CaRbCsCl<sub>4</sub> [I4mm, #107]
functional: DFT (PBEsol)
incompressibility: 20 GPa

GaCuIrTi [F-43m, #216]
functional: DFT (r2SCAN)
incompressibility: 196 GPa

Sn<sub>15</sub>Be<sub>16</sub>RhAs<sub>32</sub> [P2, #3]
functional: DFT (r2SCAN)
incompressibility: 69 GPa

LiIrS2 [P-3m1]
functional: DFT (PBEsol)
incompressibility: 81 GPa

TcNbP<sub>2</sub> [P-6m2, #187]
functional: DFT (r2SCAN)
incompressibility: 211 GPa

BiSiF<sub>7</sub> [P2<sub>1</sub>, #4]
functional: DFT (r2SCAN)
incompressibility: 48 GPa

Mn2O3 [R-3]
functional: r2SCAN+U
incompressibility: 177 GPa
observed: Mn2O3 (Ia-3): bulk modulus 169.1 GPa (powder, synchrotron X-ray diffraction in a diamond anvil cell)

MnNdO<sub>3</sub> [Pnma, #62]
functional: r2SCAN+U
incompressibility: 152 GPa

Sn<sub>3</sub>Pt<sub>2</sub>NiLa<sub>3</sub> [P-62m, #189]
functional: DFT (r2SCAN)
incompressibility: 94 GPa

Cr2RhN [P-6m2]
functional: DFT (r2SCAN)
incompressibility: 207 GPa

PtPdTi<sub>2</sub> [Cmmm, #65]
functional: DFT (r2SCAN)
incompressibility: 188 GPa

Al<sub>2</sub>IrRh [Fm-3m, #225]
functional: DFT (LDA)
incompressibility: 242 GPa

Al<sub>2</sub>Be<sub>3</sub>C<sub>3</sub> [P3m1, #156]
functional: DFT (r2SCAN)
incompressibility: 185 GPa

IrZrLa [P4/nmm, #129]
functional: DFT (r2SCAN)
incompressibility: 98 GPa

V<sub>2</sub>TiGaO<sub>6</sub> [R3, #146]
functional: r2SCAN+U
incompressibility: 208 GPa

Ga<sub>2</sub>AuNi<sub>2</sub> [P4/mbm, #127]
functional: DFT (r2SCAN)
incompressibility: 163 GPa

ErCoAl [Amm2]
functional: DFT (r2SCAN)
incompressibility: 93 GPa

IrTaSi [F-43m, #216]
functional: PET-OMAD-S (machine-learned potential)
incompressibility: 188 GPa

ZrNb2Ge [Cmcm]
functional: DFT (r2SCAN)
incompressibility: 157 GPa

Fe<sub>2</sub>Ni<sub>11</sub>O<sub>14</sub> [P-1, #2]
functional: r2SCAN+U
incompressibility: 194 GPa

Mg2ZnHgTe4 [Pm]
functional: DFT (r2SCAN)
incompressibility: 41 GPa

V<sub>6</sub>Sr<sub>5</sub>O<sub>18</sub> [C2/m, #12]
functional: DFT (r2SCAN)
incompressibility: 176 GPa

W<sub>5</sub>VTa<sub>2</sub> [I4/mmm, #139]
functional: DFT (r2SCAN)
incompressibility: 274 GPa

Ag<sub>5</sub>Y<sub>4</sub>Sr [P4/mmm, #123]
functional: DFT (r2SCAN)
incompressibility: 61 GPa